DFT results

| formula | space group | functional | cell volume per atom [Å³ per atom] | measured |
|---|---|---|---|---|
| MoBe | Cmcm | r2SCAN | 11.6 | - |
| HfTaGaC | P63mc | PBE | 15.3 | - |
| SrCaVO4 | P4/nmm | r²SCAN+U | 12.8 | - |
| Ca2PI | R-3m | PBEsol | 28.6 | volume = 29.75 Å³/atom (diffraction) |
| low quartz (SiO2) | - | PET-OMat-S (machine-learned potential) | 13.3 | volume = 12.56 Å³/atom (diffraction) |
| SrPd2Ge2 | I4/mmm | r2SCAN | 19.9 | - |
| LiGd2BeAl2 | C2/m | r2SCAN | 19.6 | - |
| β-Y2Si2O7 | C2/m | LDA | 12.6 | volume = 12.91 Å³/atom (100 K, diffraction) |